When Be2 P1 Sb3 Si2 (C2, no. 5) is calculated with r2SCAN+D4, the ΔEf is -0.05 eV per atom.
When Al2 Ge1 N4 Zn1 (I-42m, no. 121) is calculated with r2SCAN, the ΔEf is -0.97 eV per atom.
Measurements on Ca3 O6 W1 (P21/c) find a band gap of 3.6 eV (powder, diffuse reflectance). When Ca3 O6 W1 (P2_1/c, no. 14) is calculated with HSE06, the calculated minimum direct band gap is 4.91 eV and the calculated band gap including spin-orbit coupling is 4.66 eV.
We ran r2SCAN on BaCaTaN3 (Cmcm) and found that its electron effective mass along [001] is 0.39 mₑ, its electron effective mass along a is 0.54 mₑ and its conduction-band effective mass along b is 0.85 mₑ.